Computed values

r2SCAN+U+rVV10 gives RbAgCoBr4 [P21/m] an electron density of states mass of 6.9 m_e, an effective density of conduction states at 300 K of 4.5e+20 per cm³, a distance to the next conduction band of its spin of 0.04 eV, a hole mass of 2.5 m_e, a hole density of states mass of 7.2 m_e and an effective density of valence states at 300 K of 4.8e+20 per cm³.
r2SCAN predicts that BaYAgF6 [P-31c] has a bulk modulus of 47 GPa.
r2SCAN+U gives KFe(HPO3)2 [P63mc] a shear modulus of 30.7 GPa, a Young's modulus of 77.8 GPa, a Poisson ratio of 0.27, a density of 2.81 g/cm³, a hydrostatic bulk modulus of 42.2 GPa and a universal anisotropy index of 3.6.
LDA gives NiGeF4 [C2/c] (pressurized to 3 GPa) a net moment of 0.33 μB/atom.
r2SCAN predicts that LiY3Si2O8F2 [C2/c] has an electron mass (along b) of 1.0 m_e, an electron mass (at 15° from the normal to the ab plane) of 1.1 m_e and an electron mass (at 15° from a) of 1.1 m_e.
HSE06+D3 gives C8H16N2O8S2 [P-1] (uniaxial strain ε = -1% along [001]) a calculated band gap of 4.80 eV.
PBEsol gives U2Ni3Al [P6_3/mmc] a lattice constant a of 5.143 Å, a lattice constant c of 7.627 Å, a density of 12.91 g/cm³, a mean distance to the nearest neighbour of 2.507 Å, a shortest distance from U to its first shell of neighbours of 2.628 Å and a longest distance from U to its first shell of neighbours of 3.197 Å.
r2SCAN on a learned potential's paths predicts that Se diffusing interstitially in Hf9W4Se [P6_3/mmc] (path: the easiest that leads in all three directions) has a migration barrier in all three directions of 2.73 eV.
r2SCAN with HSE06 band edges predicts that a Cl-on-O substitution in cuspidine (Ca4Si2O7F2) (4e (0.3, 0.54, 0.84), under optimal growth conditions for forming this defect) has a formation energy with Fermi level at valence band top (charge +1) of -2.32 eV, a formation energy with Fermi level at valence band top (charge 0) of 3.09 eV and a formation energy with Fermi level at valence band top (charge -1) of 7.96 eV.
r2SCAN predicts that BaAl2O(BO3)2 [R32] has a largest Pockels coefficient of 1.34 pm/V, a largest n3r of 5.15 pm/V and a largest n3r over the permittivity along the field of 0.83 pm/V.
r2SCAN gives Y5BS4 [I4/m] an absorption of a small sphere in water (400 to 700 nm) of 24 μm²/μm³ and an absorption of a small sphere in water (700 to 1350 nm) of 16 μm²/μm³.
r2SCAN with HSE06 band edges predicts that Si(111) with a Nb5Si3 overlayer, with segregated Ba (remark: this method failed its lab check) has an electron barrier of 0.20 eV and a hole barrier of 0.92 eV.
DD-r2SCANH with spin-orbit coupling gives ZnIn2SiAs4 [I-4] an excess of the least direct gap over the band gap by DD-r2SCANH of 0.00 eV.
r2SCAN shifted to the HSE06 gap predicts that Ba2Pb3O8 [C2/m] has a refractive index at 589 nm (at 4° from a) of 2.10, a refractive index at 589 nm (nearly perpendicular to the ab plane) of 2.16 and a refractive index at 589 nm (along b) of 2.17.
r2SCAN+rVV10 predicts that In2VTe4 [P-3m1] (at 300 K) has a median speed (heat carriers along the best direction) of 1.3 km/s and a median lifetime (heat carriers along the best direction) of 32 ps.
r2SCAN gives UN [R-3m] a shear modulus of 91.7 GPa, a Young's modulus of 237 GPa, a Poisson ratio of 0.29, a density of 14.1 g/cm³, a hydrostatic bulk modulus of 188 GPa and a universal anisotropy index of 0.36. In experiments on UN (Fm-3m), the shear modulus is 97 GPa, the Young's modulus is 265 GPa and the bulk modulus is 206 GPa. In experiments on UN (cubic, Fm-3m), the Poisson's ratio is 0.24. In experiments on UN (fcc, Fm-3m), the density is 14.4 g/cm³.